tau-boride V2Co21B6 by r²SCAN (remark: without LO-TO splitting) => highest-frequency Γ mode without LO–TO splitting 593 cm^-1
K2Na2MgZn3P4 (Fmm2), +2% strain applied along the [100] axis by HSE (remark: without LO-TO splitting) => highest-frequency Γ mode without LO–TO splitting 337 cm^-1
Hf3ZrN3 (R3m) by GGA-PBEsol (remark: without LO-TO splitting) => highest-frequency Γ mode without LO–TO splitting 571 cm^-1
Ni2AuGa (P4/mmm), under biaxial strain of +2.4% in the (001) plane, other dimensions fixed by HSE12s (remark: without LO-TO splitting) => highest-frequency Γ mode without LO–TO splitting 216 cm^-1
usovite-type Ba2CaCuCr2F14 by r²SCAN+U (remark: without LO-TO splitting) => highest-frequency Γ mode without LO–TO splitting 592 cm^-1
In6PSb5 (C222), applied [100]–[010] shear of +2.25% by GGA-PBEsol (remark: without LO-TO splitting) => highest-frequency Γ mode without LO–TO splitting 285 cm^-1
chalcopyrite ZnGeP2 (I-42d) by r²SCANh (remark: without LO-TO splitting) => highest-frequency Γ mode without LO–TO splitting 402 cm^-1 [expt.: highest zone-centre phonon = 399 cm⁻¹ (optical phonon spectroscopy)]
SrCaNCl (R-3m) by LDA (remark: without LO-TO splitting) => highest-frequency Γ mode without LO–TO splitting 505 cm^-1